{"formula": "SnGe3Te4", "sg": "R3m", "xc": "HSE06", "calculated least direct gap [eV]": 0.22}
{"formula": "Ga4AsP3", "sg": "P-43m", "expt.": "GaP0.75As0.25 (alloy, F-43m): band gap 2.12 eV (300 K, indirect, single-crystal epitaxial film, optical measurement)", "xc": "HSE06", "calculated least direct gap [eV]": 1.94, "calculated band gap with spin-orbit coupling [eV]": 1.89}
{"formula": "defect chalcopyrite zinc gallium selenide", "expt.": "band gap 2.2 eV (defect chalcopyrite, 298 K, approximate), band gap 2.47 eV (powder, 295 K, diffuse reflectance)", "xc": "HSE06", "calculated least direct gap [eV]": 2.56, "calculated band gap with spin-orbit coupling [eV]": 2.41}
{"formula": "Cl2 Er1 O3 Rb1 Se1", "sg": "P2_1/c, no. 14", "xc": "HSE06", "remark": "4f levels left out", "calculated least direct gap [eV]": 6.02}
{"formula": "Br6 Cs1 Rb3 Tl2", "sg": "C2/m, no. 12", "xc": "HSE06", "calculated least direct gap [eV]": 4.55, "calculated band gap with spin-orbit coupling [eV]": 4.29, "calculated least direct gap with spin-orbit coupling [eV]": 4.29}
{"formula": "O5 Sr2 Te1", "sg": "I-4, no. 82", "xc": "r2SCAN", "calculated least direct gap [eV]": 2.45}
{"formula": "C12H15N3O", "sg": "P-1, no. 2", "xc": "HSE06", "calculated least direct gap [eV]": 4.43, "calculated band gap with spin-orbit coupling [eV]": 4.41}
{"formula": "Cu3 Fe4 Ho1 O12", "sg": "Im-3, no. 204", "xc": "r²SCAN+U", "remark": "4f levels left out", "calculated least direct gap [eV]": 0.96}